{"formula": "Co2O(PO4)", "sg": "I4_1/amd, no. 141", "xc": "DFT-r2SCAN", "largest local moment [μ_B]": 2.68, "saturation magnetic polarisation Js [T]": 0.00, "absolute DOS spin polarization at EF [%]": 0.00, "E(lowest non-FM order) − E(FM) [meV per magnetic atom]": -122}
{"formula": "TbNi4Au", "sg": "F-43m, no. 216", "xc": "DFT-r2SCAN", "CIE L*": 84, "a* (CIELAB colour)": -2, "CIELAB b*": 7, "chroma C*": 8}
{"formula": "vacancy-ordered double perovskite K2PdCl6", "sg": "Fm-3m", "xc": "DFT-r2SCAN", "remark": "has imaginary modes", "electronic dielectric constant": 3.61, "ionic dielectric constant ε_ion": 3.96, "index of refraction": 1.90, "optical anisotropy Δn": 0.000, "normal-incidence reflectance below the band gap": 0.096, "electronic part of the polarisability (αel) [Å³ per formula unit]": 25.8}
{"formula": "SrSiS3", "sg": "C2/m, no. 12", "xc": "DFT-r2SCAN", "remark": "has imaginary modes", "softest phonon mode frequency (negative if unstable) [cm^-1]": -45, "ω_max [cm^-1]": 643, "frequency of the highest longitudinal optical (LO) mode at the Γ point [cm^-1]": 643}
{"formula": "C18H20Cu2I2N2O4S2", "sg": "P-1", "case": "(1-11) surface, ending in half a plane of H2I2 over H, from the bulk band edges", "xc": "DFT-HSE06", "surface ionisation energy [eV]": 5.42}
{"formula": "SnNb2O6", "sg": "R3m", "xc": "DFT-HSE06", "calculated min. direct gap [eV]": 3.17, "calculated band gap including spin-orbit coupling [eV]": 3.13, "calculated direct band gap with SOC [eV]": 3.15, "lab value": "SnNb2O6 (C2/c): optical gap = 2.33 eV (roughly, with about 2.45 eV in most powders from a flux, at an unstated temperature, by diffuse reflectance)"}
{"formula": "BaLaIr2Ge6", "sg": "Amm2, no. 38", "xc": "DFT-PBEsol", "volume per atom [Å3/atom]": 20.1}
{"formula": "Cs2K3TlCl6", "sg": "C2/m, no. 12", "xc": "r²SCAN+rVV10", "mh* at 19° from [10−1] [m₀]": 3.2, "mh* at 23° from [101] [m₀]": 5.7, "mh* along b [m₀]": 8.9}